{"formula": "fluorite HfO2", "xc": "r²SCAN", "shear modulus [GPa]": 123, "Young's modulus [GPa]": 321, "Poisson ratio": 0.30, "density [g/cm³]": 10.8, "hydrostatic bulk modulus [GPa]": 271, "universal anisotropy index": 1.9, "measured": "density = 10.3 g/cm³ (fluorite, high-temperature phase); HfO2 (P21/c): shear modulus = 109.2 GPa (powder, sonic resonance at room temperature); HfO2 (PbCl2 type, Pnma): bulk modulus = 340 GPa; HfO2 (monoclinic, P21/c): Young's modulus = 240 GPa (298 K); HfO2 (phase not stated): Poisson's ratio = 0.2"}
{"formula": "TaBiO4", "sg": "P-1, no. 2", "xc": "r²SCAN", "bulk modulus [GPa]": 102}